Computed values

Compound; Symmetry; System; lab value; Method; Remark; Result
KBiS2; R-3m; -; KBiS2 (alloy, Fm-3m): band gap = 1.23 eV (diffuse reflectance); GW (G₀W₀@PBEsol); -; theoretical direct gap Eg,dir 2.529 eV
body-centered cubic Li; -; -; linear thermal expansion coefficient = 45 10⁻⁶/K (bcc, 295 K); GGA-PBEsol; doubtful; mean linear thermal expansivity at 300 K 35.54 10⁻⁶/K
InGaSb2; P3m1; -; -; DFT-LDA; -; frequency of the lowest Γ-point optical mode (negative values denote imaginary frequencies) 32.07 1/cm
CsCl-type LiHg; -; -; volume = 17.76 Å³/atom (diffraction); LAK; -; cell volume per atom 20.7 Å^3/atom
C; R-3m; -; C (Fd-3m): volume = 5.67 Å³/atom (323 K, diffraction); r²SCAN+rVV10; -; cell volume per atom 9.0 Å^3/atom
MgTaNbO6; P-42_1m; -; -; BLYP; -; theoretical VBM–CBM gap 2.42 eV
2H-LiNbS2; P6_3/mmc; carriers: both; -; a calculation of masses (PBEsol's bands fitted to HSE06's, with spin-orbit coupling only for holes); -; "minimum same-k energy spacing from the lowest conduction band to the next near the conduction band minimum in HSE06 0.56 eV; avg. mh* at the HSE06 level 0.55 m_e; mh* in the lightest direction (HSE06) 0.52 m_e; mh* in the heaviest direction (HSE06) 0.60 m_e; HSE06 hole DOS mass 0.53 m_e; assured HSE06 hole DOS effective mass 0.53 m_e"
CoPt2NiSi4; Pm; -; -; revPBE; -; density of electronic states g(E) within roughly 0.2 eV on either side of the Fermi level 0.272 states/eV per atom
B2 OsAl; -; -; -; LAK; -; density of electronic states g(E) within roughly 0.4 eV on either side of the Fermi level 0.641 states/eV per atom
CsNa3O2; P-3m1; -; -; r²SCAN+rVV10; -; formation energy -1.33 eV atom⁻¹
wurtzite CuCl; -; -; CuCl (F-43m): electron mass = 0.5 m_e (quoted handbook value); TPSS; -; CBM effective mass 0.25 m_e
HfTiGe2O8; Pm; -; -; PW91; -; theoretical direct gap Eg,dir 3.547 eV